Computed values

| Compound | Space group | System | Theory | Remark | Result | measured |
|---|---|---|---|---|---|---|
| Sr3B2S6 | C2/c | B on S's site, site 8f at 0.22 0.31 0.78 | r2SCAN with HSE06 band edges | further charges may be stable | transition level above valence band (+3/+2) 0.55 eV; transition level below conduction band (+3/+2) 2.75 eV | - |
| trigonal Cr3NiSb4 | P-3m1, trigonal | - | DFT (r2SCAN) | - | interband ε2 (0.5 eV) 43; interband ε2 (0.75 eV) 39; interband ε2 (1 eV) 27; interband ε2 (1.25 eV) 21; interband ε2 (1.5 eV) 22; interband ε2 (2 eV) 17 | - |
| rhombohedral Bi6TeO12 | R-3, rhombohedral | - | GW (G0W0@r2SCAN) | - | computed band gap 3.89 eV | - |
| ZnSnGaInOx glass (Zn:Sn:Ga:In = 42:31:22:5) | - | - | r2SCAN+rVV10 | a learned potential made the glass; this method failed its lab check; its conductivities tend to be low | Allen-Feldman thermal conductivity at 300 K 0.828 W/(m K); thermal diffusivity at 300 K 0.315 mm²/s | - |
| hexagonal MnCo6As4 | P-6m2, hexagonal | - | r2SCAN + spin-orbit coupling | - | spin magnetisation 0.63 T | - |
| orthorhombic In2SnTeO8 | Cmmm, orthorhombic | at 6 GPa | hybrid DFT (HSE06) | - | computed band gap 2.85 eV | - |
| L12 Ni3Cu | - | dilute limit of Au doping | DFT (r2SCAN) | it replaces Ni; with a chemical potential of 0.0 eV for the replaced atom | heat of solution from its element 0.39 eV | - |
| tetragonal In2GeTe4 | I-42m, tetragonal | - | r2SCAN+rVV10 | - | electrons per atom (filled shells, In 5s) 1.1; band centre from the Fermi level (filled shells, In 5s) -6.91 eV; electrons per atom (filled shells, In 5p) 1.7; electrons per atom (filled shells, Ge 4s) 1.9; band centre from the Fermi level (filled shells, Ge 4s) -7.54 eV; electrons per atom (filled shells, Ge 4p) 2.1 | - |
| tetragonal Ag2BeSiS4 | I-4, tetragonal | sulfur vacancy | r2SCAN with HSE06 band edges | further charges may be stable | unpaired electrons (charge +2) 0.00; unpaired electrons (charge 0) 0.00; unpaired electrons (charge -1) 1; unpaired electrons (charge -2) 0.00 | - |
| α-NiMoO4(11-1) | - | terminated by 2 O over O | r2SCAN+U | - | empty surface states below conduction bottom 0.55 eV; tensile surface stress averaged over directions 0.8 N/m | - |
| tetragonal Cs2Lu2Sb2S | I4/mmm, tetragonal | - | r2SCAN+rVV10 | - | states at the Fermi level 0.22 per eV per atom | - |
| rhombohedral La6HfO12 | R-3, rhombohedral | - | DFT (r2SCAN) | - | density 6.45 g/cm³ | - |
| tetragonal AgBiCr2O8(112) | I-4, tetragonal | terminated by O over O, O and O, from the bulk band edges | hybrid DFT (HSE06) | - | surface electron affinity 5.46 eV | - |
| Zn2SeS | R3m | F on S's site, in the growth that favours it most | r2SCAN with HSE06 band edges | - | formation energy with Fermi level in mid gap 1.04 eV | - |
| tetragonal MnAu6In2 | P4_2/mnm, tetragonal | - | DFT (r2SCAN) | - | computed band gap with spin-orbit coupling 0.00 eV | - |
| monoclinic CaRh3P2 | C2/m, monoclinic | - | DFT (r2SCAN) | - | net magnetic moment 0.00 μB per atom | - |
| CsC2O2 | C2/m | -1.2% uniaxial strain along [010] | DFT (r2SCAN) | - | lattice constant a 11.12 Å; lattice constant b 6.934 Å; lattice constant c 4.887 Å; density 3.332 g/cm³; mean distance to the nearest neighbour 1.610 Å; shortest distance from Cs to its first shell of neighbours 3.048 Å | CsC2O2 (C2/m): a = 11.177, b = 7.045, c = 4.742 Å (295 K, X-ray powder diffraction, on the paper's own axes) |
| orthorhombic LaY4S6 | Cmcm, orthorhombic | - | DFT (r2SCAN) | - | plasma frequency 3.27 eV; rms Fermi velocity 5.46 ×10⁵ m/s; resistivity times mean free path 26.5 ×10⁻¹⁶ Ω m²; lowest plasma frequency 1.31 eV; highest plasma frequency 3.98 eV; resistivity times mean free path along best axis 18.4 ×10⁻¹⁶ Ω m² | - |
| Sb2O3 | Pccn | electrons | HSE06 + spin-orbit coupling | - | Seebeck coefficient at 600 K (doping 1e+18 per cm³) -553 μV/K; Seebeck coefficient at 600 K (doping 1e+19 per cm³) -357 μV/K; Seebeck coefficient at 600 K (doping 1e+20 per cm³) -181 μV/K; Seebeck coefficient at 600 K (doping 1e+21 per cm³) -61 μV/K | - |
| ZrTiSe4 | C2/m | sheet, 2 layers | r2SCAN+D3(BJ) | - | cleavage energy 0.41 J/m² | - |
| orthorhombic RuN2 | Pnnm, orthorhombic | - | DFT (r2SCAN) | - | states at the Fermi level per eV per atom of its element (Ru 4d) 0.64; states at the Fermi level per eV per atom of its element (N 2p) 0.17 | - |
| rhombohedral Ag2CoSn3Se8 | R-3m, rhombohedral | - | DFT (r2SCAN) | - | states at Fermi level with spin-orbit coupling 0.20 per eV per atom | - |
| trigonal LiCaNiF6 | P-31c, trigonal | single Ca ↔ Li site swap, charge: 0 | r2SCAN+U | - | energy to exchange two nearby atoms 1.67 eV | - |
| tetragonal Y4UAs5 | I4/m, tetragonal | - | DFT (r2SCAN) | - | states at the Fermi level per eV per atom of its element (Y 4d) 0.24; states at the Fermi level per eV per atom of its element (U 6d) 0.22; states at the Fermi level per eV per atom of its element (U 5f) 1.23; states at the Fermi level per eV per atom of its element (As 4s) 0.001; states at the Fermi level per eV per atom of its element (As 4p) 0.072 | - |